First-principles data

crystal & space group & system & method & result & experiment \\
\hline
Ca6HfO8 & Fm-3m & at 600 K & r2SCAN meta-GGA & lattice thermal conductivity 3.7 W/(m K); isotopically pure lattice thermal conductivity 3.7 W/(m K); lattice thermal conductivity in 100 nm grains 2.8 W/(m K); lattice thermal diffusivity 1.4 mm²/s; isochoric heat capacity 2.73 MJ/(m³ K); heat capacity weighted anharmonic linewidth percent of frequency 4.3 & - \\
defect chalcopyrite zinc aluminum selenide & - & - & G0W0 from r2SCAN (with r2SCAN's spin-orbit coupling added) & calculated least direct gap by G0W0 with spin-orbit coupling 3.80 eV; calculated excess of the least direct gap over the band gap by G0W0 with spin-orbit coupling 0.00 eV & - \\
LiAgAl2Te4 & Pc & - & at 0 K, r2SCAN & largest clamped Pockels coefficient r 3.12 pm/V; largest clamped n³r over the permittivity along the field 6.05 pm/V; clamped n³r in the best direction 51.8 pm/V & - \\
cesium cadmium tin telluride Cs$_2$Cd$_2$SnTe$_4$ & #12 & - & PET-MAD-S 1.6 (machine-learned potential) & lowest optical phonon at the zone centre (negative if imaginary) 23.90 cm⁻¹ & - \\
silver tantalum sulfide Ag$_3$TaS$_4$ & #121 & - & r2SCAN meta-GGA & bulk modulus 55 GPa & - \\
AlH3 & R-3c & - & MACE-MPA-0 (a learned potential that was trained on PBE), at its own relaxed structure and not DFT's & volume 8.9 Å³/atom & AlH3 (Pnnm): volume 9.52 Å³/atom (293 K, diffraction) \\
CaLaMgAg intermetallic & #99 & - & r2SCAN meta-GGA & field gradient Vzz (Ag) -2.23 ×10²¹ V/m²; field gradient's asymmetry (Ag) 0.00 & - \\
TlFeO2 & P212121 & - & r2SCAN+U & volume 16.5 Å³/atom & - \\